half-Heusler BiMgLi [F4̄3m] was studied in r²SCAN, where its electronic dielectric permittivity εel (r2SCAN meta-GGA) equals 9.76.
Mn₃NiLa₄O₁₂ [C2/m] was studied in r2SCAN+rVV10, where its formation energy per atom equals -3.00 eV atom⁻¹.
BiRbS₂ [R3̄m] was studied in PET-OMAD-S (machine-learned potential), where its isotropic average of the lattice thermal conductivity tensor at room temperature equals 1.853 W/(m·K), its lattice thermal conductivity κ⊥ (normal to c) at room temperature equals 2.083 W/(m·K), its c-axis lattice thermal conductivity at room temperature equals 1.391 W/(m·K) and its Tr(κL)/3 at room temperature with zero isotopic mass variance equals 1.856 W/(m·K).
Within HSE06, Li2WO3(TeO3) [R3] is found to have a computed energy band gap of 4.48 eV.
Within r²SCAN, DyGa3 [Pm-3m] is found to have a mass density of 8.15 g/cc, a decomposition energy ΔEd (compound minus competing phases) of 34 meV atom⁻¹ and a density of states at the Fermi level of 0.40 per eV per atom.
Within r²SCAN, Zn3H2Cl4 [Fdd2] is found to have a mass density of 2.56 g/cc and a cohesive energy (E_coh) of 2.48 eV atom⁻¹.
Within PBE+D4, Ba2BeN2 [I4/mmm] is found to have a mean atomic volume of 20.1 Å3/atom.
barium digermanide (BaGe₂) [Cmcm] was studied in r²SCAN, where its formation energy per atom equals -0.34 eV atom⁻¹.
ordered CaTe₀.₂₅S₀.₇₅ [Pm3̄m] was studied in PBEsol, where its bulk modulus equals 54 GPa.
ringwoodite (magnesium orthosilicate) (pressure: 5 GPa) was studied in PBEsol (remark: doubtful), where its harmonic mean of the directional hole effective masses equals 2.971 m_0.
greenockite (cadmium sulphide) was studied in HSE06, where its computed energy band gap equals 2.28 eV. In the lab, it shows a band gap of 2.5 eV.
Within r²SCAN, TaTiMo [P3m1] (remark: without LO-TO splitting) is found to have a top zone-centre optical mode of 217 cm⁻¹.
Within r2SCAN+D4, SbI₃Cl₆ [C2] is found to have a mass density of 3.33 g/cc and a decomposition energy ΔEd (compound minus competing phases) of 13 meV atom⁻¹.
Within PBE, AcCs₃I₆ [R3̄] is found to have a total magnetic moment per atom of 0.00 μ_B/atom.
Within r²SCAN, NbSiP [P4/nmm] is found to have a bulk modulus of 174 GPa.
BaLaTl2 [Fm-3m] was studied in r2SCAN+rVV10, where its bulk modulus equals 40 GPa.